Computed values

Formula	Symmetry	Case	Method	Remark	Result	experiment
RbMgAuTe2	Cmme	-	HSE06	-	calculated minimum direct band gap 2.95 eV; calculated band gap with SOC 2.58 eV; calculated Eg^dir (with SOC) 2.81 eV	-
AgCdInS3	Cm	-	PBEsol	-	minimum optical phonon frequency ω_min at the Γ point (imaginary modes negative) 34.91 cm^-1	-
Mg2Ag5Zn2	P-6m2	-	r2SCAN	-	dNN(Ag–Zn) 2.63 angstrom; dNN(Mg–Ag) 2.63 angstrom	-
CsSbTeO6	Imma	temperature: 300, bands: hse06, carriers: electrons, doping: 19	AMSET (r²SCAN's bands fitted to HSE06's, with spin-orbit coupling)	-	AMSET-calculated electron mobility μe at 300 K 77 cm²/(V s); electron drift mobility along the second-best axis at T = 300 K from AMSET 78 cm²/(V s); ratio of POP to total scattering rate for electrons in the pristine crystal at T = 300 K 97 %; polar optical phonon scattering rate of electrons in the pure crystal at 300 K 76.4 per ps; μe (n = 10¹⁹ cm⁻³, 300 K, AMSET) 100 cm²/(V s); AMSET n-type conductivity at 300 K for n = 10¹⁹ cm⁻³ 161 S/cm	-
Au2ZnF8	P2_1/c	hole carriers	r²SCAN + spin-orbit coupling	The holes are so heavy that they may hop rather than move in bands, which the calculation assumes	thermopower S with 1e+18 carriers/cm³ at 600 K 853 μV K⁻¹; thermopower S with 1e+19 carriers/cm³ at 600 K 654 μV K⁻¹; thermopower S with 1e+20 carriers/cm³ at 600 K 456 μV K⁻¹; thermopower S with 1e+21 carriers/cm³ at 600 K 257 μV K⁻¹	-
AlAg3Se3	P2_1/c	-	r²SCAN+rVV10	-	hole eff. mass (b direction) 0.37 m0; effective hole mass along a direction 7° from the a axis 0.62 m0; effective hole mass along a direction tilted 7° from the normal to the a–b plane 5.0 m0	-
ZrAlBr7	Pc	-	r²SCAN+rVV10	-	electric field gradient (EFG) Vzz at aluminum nuclei -1.74 ×10²¹ V/m²; (Vxx − Vyy)/Vzz at the Al site 0.52; absolute value of eQV_zz/h at the aluminum nucleus 6.18 MHz; position of the highest-frequency peak in the aluminum NQR spectrum 1.77 MHz; electric field gradient (EFG) Vzz at zirconium nuclei 5.00 ×10²¹ V/m²; (Vxx − Vyy)/Vzz at the Zr site 0.53	-
Zn2AgY3	P4/mmm	-	r2SCAN	-	stiffness matrix element C11 99.5 GPa; stiffness matrix element C12 52.1 GPa; stiffness matrix element C13 49.9 GPa; stiffness matrix element C33 99.4 GPa; stiffness matrix element C44 41.5 GPa; stiffness matrix element C66 44.0 GPa	-
GePb2Te3	P-3m1	at 2 GPa	CAM-B3LYP	-	minimum optical phonon frequency ω_min at the Γ point (imaginary modes negative) -94.63 cm^-1	-
Mo2O13P3	P-1	-	r²SCAN+U	-	μ0M 0.042 T	-
Pd(111) (Fm-3m)/ZnAl2S4(110) (Fd-3m) interface, coincidence cell 2	-	-	r²SCAN+rVV10	this method failed a lab check: work of separation	ideal work of separation (W_sep) 1.54 J m-2	-
RbCa2Ta3O10 (rubidium calcium tantalate)	P4/mmm	(001) face	r2SCAN	-	surface energy γ 0.3 J m-2	-
Na2U2O7 (SDU)	C2/m	-	r2SCAN	-	hull distance 0.0 meV/atom; cohesive energy of the solid 6.02 eV per atom; calculated density 6.56 g/cm³; E_form (SOC) -3.057 eV per atom	Na2U2O7 (P21/c): formation enthalpy -3204 kJ/mol (at 298 K, by solution calorimetry); Na2U2O7 (clarkeite, R-3m): density 6.39 g/cm³
BaGd2PdO5	P4/mbm	-	r2SCAN	-	calculated density 8.25 g/cm³; E_hull (compound itself excluded from the hull) -19 meV/atom; cohesive energy of the solid 6.05 eV per atom	-
C7H16N2O9	P2_12_12	-	r²SCAN+rVV10	-	dNN(H–O) 0.98 angstrom; dNN(H–N) 1.03 angstrom; dNN(C–H) 1.09 angstrom; dNN(C–O) 1.22 angstrom	-
TaSe3 (tantalum triselenide)	P2_1/m	(10-1) face, Se termination above Se and Se	r²SCAN+rVV10	-	WF 5.2 eV	-